Simulation summary

r2SCAN meta-GGA predicts that CaMnCr4Se8 (F-43m) (+0.5% uniaxial strain along [111]) (remark: without LO-TO splitting) has a top optical phonon of 286 cm⁻¹.

DFT (PBEsol) predicts that tetragonal ZrAu₃NaTe₄ (P-42m) (remark: without LO-TO splitting) has a top optical phonon of 233 cm⁻¹.

DFT (PBEsol) predicts that trigonal AgYSeS (P3m1) (biaxially strained by +0.5% in the (0001) plane) (remark: without LO-TO splitting) has a top optical phonon of 321 cm⁻¹.

r2SCAN+U gives CoU2O6 (P321) (remark: without LO-TO splitting) a top optical phonon of 738 cm⁻¹.

r2SCAN meta-GGA predicts that orthorhombic Cd₂MgO₃ (Cmc2₁) (remark: without LO-TO splitting) has a top optical phonon of 549 cm⁻¹.

MACE-MPA-0 (machine-learned potential) predicts that monoclinic NiCo₃Fe (P2₁/m) (remark: without LO-TO splitting) has a top optical phonon of 232 cm⁻¹.

PET-OMAD-S (machine-learned potential) gives an atomically thin sheet of Ge₂SeTe (+0.75% equibiaxial in-plane strain) (remark: without LO-TO splitting) a top optical phonon of 219 cm⁻¹.

r2SCAN meta-GGA gives orthorhombic Pu (Fddd) (remark: doubtful; without LO-TO splitting) a top optical phonon of 217 cm⁻¹.

DFT (PBEsol) predicts that trigonal Sn₂PdPt₃La₂ (P3m1) (remark: without LO-TO splitting) has a top optical phonon of 169 cm⁻¹.

WC gives SrSi2-type BaSi₂ (remark: without LO-TO splitting) a top optical phonon of 363 cm⁻¹. Experiment gives BaSi2 (orthorhombic, Pnma) a highest zone-centre phonon of 486 cm⁻¹ (film, Raman microscopy).

DFT (PBEsol) gives trigonal Ni₂RuW₂Si₄ (P3m1) (remark: without LO-TO splitting) a top optical phonon of 355 cm⁻¹.

r2SCAN meta-GGA predicts that MgCO3 (P321) (+2% uniaxial strain along [0001]) (remark: without LO-TO splitting) has a top optical phonon of 1463 cm⁻¹. Measurements on unstrained MgCO3 (R-3c) find a highest zone-centre phonon of 1446 cm⁻¹ (single crystal, Raman).